Computed values

Compound & Space group & Case & observed & Method & Average volume per atom [Å3/atom] \\
\hline
C10H8 & P21/c & - & volume = 9.50 Å³/atom (80 K, diffraction) & rVV10 & 9 \\
InS & P63/mmc & - & InS (Pnnm): volume = 23.29 Å³/atom (diffraction) & r²SCAN+rVV10 & 26 \\
BaCaMg4As4 & Cmme & - & - & r²SCAN+D3(BJ) & 24 \\
Co3Al2 & R-3m & uniaxial strain ε = +1.6% along [0001] & - & PBEsol & 12 \\
Sc2InAlN4 & R3m & - & - & PET-OMat-S (machine-learned potential) & 11 \\
AuCu5Sn6 & C2/m & - & - & PBEsol & 19 \\
Tl3IClF & P21/m & - & - & r²SCAN+rVV10 & 30 \\
Hf2Pd3Zn & P4mm & - & - & r²SCAN & 17 \\